hybrid DFT (HSE06) run on K₂Ca(CO₃)₂ (space group R-3m, no. 166) finished: isotropic shear modulus = 23.3 GPa, polycrystalline Young's modulus E = 59.7 GPa, orientation-averaged Poisson's ratio = 0.281, elastic stiffness constant C11 = 117 GPa, elastic stiffness constant C12 = 35.2 GPa, elastic stiffness constant C13 = 24.4 GPa
HSE06+D3 run on CoP (space group Pnma, no. 62) finished: isotropic shear modulus = 136 GPa, polycrystalline Young's modulus E = 342 GPa, orientation-averaged Poisson's ratio = 0.252, elastic stiffness constant C11 = 446 GPa, elastic stiffness constant C12 = 150 GPa, elastic stiffness constant C13 = 116 GPa
HSEsol run on Be (space group P63/mmc) finished: isotropic shear modulus = 170 GPa, polycrystalline Young's modulus E = 352 GPa, orientation-averaged Poisson's ratio = 0.0347, elastic stiffness constant C11 = 326 GPa, elastic stiffness constant C12 = 25.8 GPa, elastic stiffness constant C13 = 6.9 GPa; vs experiment: shear modulus 147 GPa, Young's modulus 300 GPa (hcp, 293 K), Poisson's ratio 0.08 (I-70A commercial grade), C11 292.3 GPa (hcp, single crystal, 298 K), C12 26.7 GPa (hcp, single crystal, 298 K), C13 14 GPa (hcp, single crystal, 298 K)
BEEF-vdW run on RuO₂ (space group Pa-3, no. 205) finished: isotropic shear modulus = 143 GPa, polycrystalline Young's modulus E = 363 GPa, orientation-averaged Poisson's ratio = 0.270, elastic stiffness constant C11 = 438 GPa, elastic stiffness constant C12 = 176 GPa, elastic stiffness constant C13 = 176 GPa
rev-vdW-DF2 run on CeRu₂Si₂ (space group I4/mmm, no. 139) finished: isotropic shear modulus = 76.5 GPa, polycrystalline Young's modulus E = 197 GPa, orientation-averaged Poisson's ratio = 0.285, elastic stiffness constant C11 = 250 GPa, elastic stiffness constant C12 = 147 GPa, elastic stiffness constant C13 = 91.0 GPa; vs experiment: C11 214.5 GPa (tetragonal ThCr2Si2-type, 300 K, elastic constants reported in earlier work), C12 67 GPa (tetragonal ThCr2Si2-type, 300 K, elastic constants reported in earlier work), C13 80.6 GPa (tetragonal ThCr2Si2-type, 300 K, elastic constants reported in earlier work)
BLYP run on hcp Zn (space group P6₃/mmc, no. 194) (remark: it relaxed far from the starting structure) finished: isotropic shear modulus = 20.6 GPa, polycrystalline Young's modulus E = 51.7 GPa, orientation-averaged Poisson's ratio = 0.252, elastic stiffness constant C11 = 135 GPa, elastic stiffness constant C12 = 39.3 GPa; vs experiment: shear modulus 36 GPa (hcp, polycrystal), Young's modulus 100 GPa (hcp), Poisson's ratio 0.249 (hcp, polycrystal, 293 K), C11 163 GPa (hexagonal, single crystal), C12 34.2 GPa (single crystal, 298 K, adiabatic)
BLYP run on Na₃Li(SO₄)₂·6H₂O (space group R3c, no. 161) finished: isotropic shear modulus = 13.8 GPa, polycrystalline Young's modulus E = 35.4 GPa, orientation-averaged Poisson's ratio = 0.281, elastic stiffness constant C11 = 47.2 GPa, elastic stiffness constant C12 = 19.3 GPa, elastic stiffness constant C13 = 15.2 GPa
r²SCANh run on defect stannite HgIn₂Te₄ finished: isotropic shear modulus = 14.7 GPa, polycrystalline Young's modulus E = 37.6 GPa, orientation-averaged Poisson's ratio = 0.274, elastic stiffness constant C11 = 41.0 GPa, elastic stiffness constant C12 = 26.3 GPa, elastic stiffness constant C13 = 19.5 GPa; vs experiment: C11 43.1 GPa (defect stannite, single crystal, 77 K, ultrasonic), C12 25.4 GPa (defect stannite, single crystal, 77 K, ultrasonic), C13 21.8 GPa (defect stannite, single crystal, 77 K or room temperature, ultrasonic pulse superposition)
vdW-DF-cx run on CuSe₃Br (space group Pmna, no. 53) finished: isotropic shear modulus = 14.2 GPa, polycrystalline Young's modulus E = 35.8 GPa, orientation-averaged Poisson's ratio = 0.257, elastic stiffness constant C11 = 74.7 GPa, elastic stiffness constant C12 = 11.8 GPa, elastic stiffness constant C13 = 24.8 GPa
RPBE run on pyrochlore-type La₂Zr₂O₇ finished: isotropic shear modulus = 78.7 GPa, polycrystalline Young's modulus E = 200 GPa, orientation-averaged Poisson's ratio = 0.272, elastic stiffness constant C11 = 251 GPa, elastic stiffness constant C12 = 94.0 GPa, elastic stiffness constant C13 = 94.0 GPa; vs experiment: shear modulus 94.2 GPa (pyrochlore, ceramic, 298 K, fully dense value, ultrasonic pulse-echo), Young's modulus 236.2 GPa (polycrystal, 95.5% dense, pulse-echo), Poisson's ratio 0.268 (pyrochlore, 298 K, ultrasonic pulse-echo)
revPBE run on PbAlO(BO₃) (space group Pnma, no. 62) finished: isotropic shear modulus = 41.3 GPa, polycrystalline Young's modulus E = 102 GPa, orientation-averaged Poisson's ratio = 0.237, elastic stiffness constant C11 = 63.1 GPa, elastic stiffness constant C12 = 27.4 GPa, elastic stiffness constant C13 = 61.0 GPa
BEEF-vdW run on SmAlO3 (space group Pnma) finished: isotropic shear modulus = 111 GPa, polycrystalline Young's modulus E = 277 GPa, orientation-averaged Poisson's ratio = 0.241, elastic stiffness constant C11 = 274 GPa, elastic stiffness constant C12 = 103 GPa, elastic stiffness constant C13 = 99.5 GPa; vs experiment: shear modulus 123 GPa (perovskite, isotropic aggregate value)
r²SCAN+D3 run on LiH (space group Fm-3m, no. 225) finished: isotropic shear modulus = 48.8 GPa, polycrystalline Young's modulus E = 103 GPa, orientation-averaged Poisson's ratio = 0.0547, elastic stiffness constant C11 = 94.1 GPa, elastic stiffness constant C12 = 10.8 GPa, elastic stiffness constant C13 = 10.8 GPa; vs experiment: shear modulus 35 GPa (polycrystal, 298 K, 7Li isotope, ultrasound), Young's modulus 77.6 GPa (powder, ultrasonic pulse-echo), Poisson's ratio 0.089 (powder, ultrasonic pulse-echo), C11 66.8 GPa (single crystal, 298 K, 7Li isotope, adiabatic), C12 15 GPa (single crystal, ultrasonic)
LAK run on alpha-Al₂O₃ finished: isotropic shear modulus = 170 GPa, polycrystalline Young's modulus E = 418 GPa, orientation-averaged Poisson's ratio = 0.231, elastic stiffness constant C11 = 510 GPa, elastic stiffness constant C12 = 161 GPa, elastic stiffness constant C13 = 118 GPa; vs experiment: shear modulus 162 GPa (corundum), Young's modulus 380 GPa (α), Poisson's ratio 0.22 (ceramic, sintered), C11 497 GPa (sapphire, single crystal), C12 164 GPa (trigonal (-3m), single crystal), C13 115.5 GPa (sapphire, single crystal)
DFT (PBE) run on PbCrO₄ (space group P2₁/c, no. 14) finished: isotropic shear modulus = 15.1 GPa, polycrystalline Young's modulus E = 38.7 GPa, orientation-averaged Poisson's ratio = 0.277, elastic stiffness constant C11 = 80.4 GPa, elastic stiffness constant C12 = 4.9 GPa, elastic stiffness constant C13 = 21.5 GPa
rVV10 run on karrooite (MgTi₂O₅) finished: isotropic shear modulus = 71.3 GPa, polycrystalline Young's modulus E = 187 GPa, orientation-averaged Poisson's ratio = 0.309, elastic stiffness constant C11 = 302 GPa, elastic stiffness constant C12 = 146 GPa, elastic stiffness constant C13 = 104 GPa; vs experiment: Young's modulus 250 GPa (298 K)
HSEsol run on CoBr2 (space group P-3m1) finished: isotropic shear modulus = 8.49 GPa, polycrystalline Young's modulus E = 21.1 GPa, orientation-averaged Poisson's ratio = 0.244, elastic stiffness constant C11 = 68.3 GPa, elastic stiffness constant C12 = 21.6 GPa, elastic stiffness constant C13 = 2.0 GPa
r²SCAN0 run on hcp Y finished: isotropic shear modulus = 34.7 GPa, polycrystalline Young's modulus E = 82.8 GPa, orientation-averaged Poisson's ratio = 0.194, elastic stiffness constant C11 = 97.1 GPa, elastic stiffness constant C12 = 32.6 GPa, elastic stiffness constant C13 = 10.6 GPa; vs experiment: shear modulus 25.6 GPa (hexagonal), Young's modulus 63.5 GPa (hexagonal), Poisson's ratio 0.243 (polycrystal, 295 K), C11 77.9 GPa (hexagonal, single crystal, 298 K, adiabatic), C12 29.2 GPa (hexagonal, single crystal, 298 K), C13 21 GPa (hcp, single crystal, 350 K)
rVV10 run on NdB₆ (space group Pm-3m, no. 221) finished: isotropic shear modulus = 109 GPa, polycrystalline Young's modulus E = 272 GPa, orientation-averaged Poisson's ratio = 0.241, elastic stiffness constant C11 = 456 GPa, elastic stiffness constant C12 = 33.8 GPa, elastic stiffness constant C13 = 33.8 GPa; vs experiment: C11 469 GPa (single crystal, 200 K, ultrasonic), C12 73 GPa (single crystal, 200 K, ultrasonic)
revPBE+D3 run on hcp Mg (space group P6₃/mmc, no. 194) finished: isotropic shear modulus = 23.7 GPa, polycrystalline Young's modulus E = 59.8 GPa, orientation-averaged Poisson's ratio = 0.260, elastic stiffness constant C11 = 73.2 GPa, elastic stiffness constant C12 = 31.2 GPa, elastic stiffness constant C13 = 21.1 GPa; vs experiment: shear modulus 17.3 GPa (single crystal, Hill average of measured single-crystal constants), Young's modulus 44.8 GPa (cast), Poisson's ratio 0.289 (300 K), C11 59.4 GPa (hcp, single crystal, 300 K, adiabatic), C12 26.2 GPa (experimental value quoted from the AIP Handbook), C13 21.44 GPa (single crystal, 298 K)
HSE06+D3 run on HoMnO3 (space group P63cm) finished: isotropic shear modulus = 83.4 GPa, polycrystalline Young's modulus E = 217 GPa, orientation-averaged Poisson's ratio = 0.301, elastic stiffness constant C11 = 249 GPa, elastic stiffness constant C12 = 125 GPa, elastic stiffness constant C13 = 140 GPa
optB86b-vdW run on ErPdBi (space group F-43m, no. 216) finished: isotropic shear modulus = 39.9 GPa, polycrystalline Young's modulus E = 104 GPa, orientation-averaged Poisson's ratio = 0.304, elastic stiffness constant C11 = 138 GPa, elastic stiffness constant C12 = 63.8 GPa, elastic stiffness constant C13 = 63.8 GPa; vs experiment: Young's modulus 110 GPa (half-Heusler, polycrystal, PEM)
rVV10 run on rock-salt BaSe (space group Fm-3m, no. 225) finished: isotropic shear modulus = 22.2 GPa, polycrystalline Young's modulus E = 56.0 GPa, orientation-averaged Poisson's ratio = 0.259, elastic stiffness constant C11 = 90.4 GPa, elastic stiffness constant C12 = 13.0 GPa, elastic stiffness constant C13 = 13.0 GPa
revPBE+D3 run on rock-salt HfC (space group Fm-3m) finished: isotropic shear modulus = 194 GPa, polycrystalline Young's modulus E = 460 GPa, orientation-averaged Poisson's ratio = 0.186, elastic stiffness constant C11 = 543 GPa, elastic stiffness constant C12 = 95.5 GPa, elastic stiffness constant C13 = 95.5 GPa; vs experiment: shear modulus 195 GPa (room-temperature experiment of Brown et al. 1966), Young's modulus 424 GPa (rock salt), Poisson's ratio 0.18 (cubic), C11 500 GPa, C12 114 GPa (B1 NaCl, 298 K)